Computed values

[r2SCAN] Ta4FeGa (space group No. 123): shear modulus = 68 GPa, Young's modulus = 182 GPa
[PBEsol] RbVCl3 (space group No. 194) (remark: not the ground state): average volume per atom = 24.2 Å3/atom [experiment: volume 25.77 Å³/atom (diffraction)]
[PBEsol] Ca2AlNbO6 (space group Fm-3m): ε(0) = 259.3 [experiment: Ca2AlNbO6 (P21/c): static permittivity 27 (ceramic, at 7.02 GHz)]
[MACE-MPA-0+D3(BJ) (machine-learned potential)] Sc3SbGa4O12 (space group P2): average volume per atom = 12.1 Å3/atom
[r2SCAN] Y6Ni2N (space group P21/c): C11 = 111 GPa, C12 = 46.4 GPa, C13 = 50.8 GPa, C22 = 108 GPa, C23 = 48.0 GPa, C33 = 89.5 GPa
[HSE06] Cs2IrO2Cl4 (space group No. 139): calculated direct band gap = 1.69 eV
[WC] MnSe (space group No. 166): average volume per atom = 18.7 Å3/atom [experiment: MnSe (P63mc): volume 24.70 Å³/atom (diffraction)]
[MS-B86bl] Ti6TaSiC4 (space group No. 187), Nb atom occupying a Ta lattice site, substitution level 1/4: density of states within about 0.4 eV of the Fermi energy = 0.446 states/eV per atom
[r²SCAN+U] Cu7V6O19 (space group No. 2): shear modulus = 34 GPa, Young's modulus = 95 GPa
[r2SCAN] Sc3TaO7 (space group C2221): electron effective mass mn* (density of states) = 2.1 m0, effective density of states in the conduction band at 300 K = 7.6e+19 cm^-3, energy offset of the second conduction band from the first = 0.01 eV, hole eff. mass = 2.3 m0, density of states effective mass of holes = 2.5 m0, effective density of states in the valence band at 300 K = 1e+20 cm^-3
[r2SCAN] CaPd(CO3)2 (space group No. 148), evaluated at temperature T = 300 K: frequency at which the normalised accumulated lattice thermal conductivity for 100 nm crystallites reaches 50% = 79 cm^-1, frequency at which the normalised accumulated lattice thermal conductivity for 100 nm crystallites reaches 90% = 186 cm^-1
[r²SCAN+rVV10] YInS2 (space group No. 166): Eb (hydrogenic acceptor) = 4.9 meV, acceptor Bohr radius = 41.2 Å, shallow-donor binding energy in the hydrogenic effective-mass approximation = 20.4 meV, hydrogenic donor radius = 10.2 Å, static relative permittivity εr screening a point charge = 35.5
[r²SCAN+rVV10] Tl2NpCl4F2 (space group No. 12): hole band mass in a direction inclined at 2° to [001] = 18 m0, hole eff. mass (b direction) = 33 m0
[r²SCAN+rVV10] Ba5In2Bi5 (space group C2/m): C44 = 15.9 GPa, C55 = 12.6 GPa, C66 = 15.8 GPa, C15 = -2.9 GPa, C25 = 0.8 GPa, C35 = -2.1 GPa
[r²SCAN+U] Sr3Cr2NbO9 (space group No. 164) (remark: has imaginary modes; without LO-TO splitting): top zone-centre optical mode = 839 cm^-1
[HSE06] YPS (space group No. 62), H interstitial: (+/0) donor level above the valence band = 0.89 eV, (+/0) donor level below the conduction band = 0.01 eV
[MS-B86bl] BaAu3Ge (space group No. 107): density of states within about 0.2 eV of the Fermi energy = 0.416 states/eV per atom
[r2SCAN] Au2Ga3 (space group P63/mmc): average volume per atom = 18.8 Å3/atom
[r²SCAN shifted to the HSE06 gap + spin-orbit coupling] LaIClF (space group No. 160): energy at which direct absorption first reaches 1 per micrometre = 3.83 eV, calculated absorption threshold measured from the band-gap energy = 0.05 eV, energy at which direct absorption first reaches 10 per micrometre = 4.43 eV, coefficient of direct absorption for 589 nm light = 0.00 per μm, ideal solar cell efficiency for a 0.5 μm thick absorber with direct absorption only = 0.2 %
[r2SCAN] LiUAsO (space group P4/nmm): E_coh per atom = 5.13 eV/atom, crystallographic density Dx = 8.39 g/cc, formation energy E_f calculated with spin–orbit coupling (SOC) = -1.969 eV/atom
[r²SCAN with the coupling to phonons] Ca8Mg (space group No. 139): γ (r2SCAN, with SOC correction if any) = 25.85 mJ/(mol K²)
[r2SCAN] V2Sb (space group I4/mmm): bare plasma frequency ωpl = 2.44 eV, Fermi velocity vF (rms) = 3.25 ×10⁵ m/s, bulk resistivity × electron mean free path = 29.5 ×10⁻¹⁶ Ω m², smallest principal plasma frequency = 0.73 eV, maximum Drude plasma frequency = 2.94 eV, electrical resistivity times electron mean free path (ρ·λ) for transport along the best axis = 20.5 ×10⁻¹⁶ Ω m²
[r2SCAN] K2CaSi4O10 (space group No. 2): calculated direct band gap = 5.12 eV
[r2SCAN] Nb2Pd (space group P4/nmm), at 2 GPa: density of states within about 0.2 eV of the Fermi energy = 0.774 states/eV per atom